Calculated properties

| Compound | Space group | Theory | Result | lab value |
|---|---|---|---|---|
| CsRbSnS3 | C2/m | r²SCAN+rVV10 | computed smallest direct band-gap energy Eg,dir 2.80 eV; computed SOC-corrected band gap 2.81 eV | - |
| FrRbHgF4 | I4mm | HSE06 | computed smallest direct band-gap energy Eg,dir 5.11 eV; computed SOC-corrected band gap 3.56 eV; computed direct gap Eg,dir with spin-orbit coupling included 4.92 eV | - |
| C14H13CuN3OS | P-1 | r²SCAN+rVV10 | computed smallest direct band-gap energy Eg,dir 1.55 eV | - |
| K4P4O12·2H2O | P-1 | HSE06 | computed smallest direct band-gap energy Eg,dir 7.08 eV; computed SOC-corrected band gap 7.08 eV | - |
| AgS2Cl | C2/m | r²SCAN+rVV10 | computed smallest direct band-gap energy Eg,dir 0.70 eV | - |
| Li2SrTiS4 | I-42m | HSE06 | computed smallest direct band-gap energy Eg,dir 2.93 eV; computed SOC-corrected band gap 2.93 eV | - |
| Na2In2GeSe6 | Cc | r²SCANh | computed smallest direct band-gap energy Eg,dir 2.51 eV | band gap = 2.47 eV (monoclinic) |
| C12H12N6O2 | P21/c | HSE06 | computed smallest direct band-gap energy Eg,dir 3.90 eV; computed SOC-corrected band gap 3.90 eV | - |
| PtTeCl2 | P2_1/m | HSE06 | computed smallest direct band-gap energy Eg,dir 2.33 eV; computed SOC-corrected band gap 2.12 eV; computed direct gap Eg,dir with spin-orbit coupling included 2.30 eV | - |
| BaGeO2 | P-1 | HSE06 | computed smallest direct band-gap energy Eg,dir 0.50 eV; D_calc 5.43 g/cm3 | - |
| BiGaTe | Cm | r²SCAN+rVV10 | computed smallest direct band-gap energy Eg,dir 1.25 eV; computed SOC-corrected band gap 0.59 eV | - |
| LiNbFeSn | F-43m | HSE06 | computed smallest direct band-gap energy Eg,dir 1.77 eV; computed SOC-corrected band gap 1.16 eV; computed direct gap Eg,dir with spin-orbit coupling included 1.64 eV | - |
| B7AsP6 | P3m1 | HSE06 | computed smallest direct band-gap energy Eg,dir 3.17 eV; computed SOC-corrected band gap 1.33 eV | - |
| magnesium silicon diphosphide | Pna2_1 | HSE06 | computed smallest direct band-gap energy Eg,dir 2.67 eV; computed SOC-corrected band gap 2.54 eV | MgSiP2 (chalcopyrite, I-42d): band gap = 2.03 eV (298 K, pseudodirect, E perpendicular to c, photoconductivity), band gap = 2.34 eV (UV-vis-NIR transmittance) |
| Ga3Mo4Se10S | P321 | r²SCAN+rVV10 | computed smallest direct band-gap energy Eg,dir 1.51 eV | - |
| BaIn2Sb4 | Pnma | HSE06 | computed smallest direct band-gap energy Eg,dir 0.65 eV; computed SOC-corrected band gap 0.49 eV | band gap = 0.1 eV (approximate) |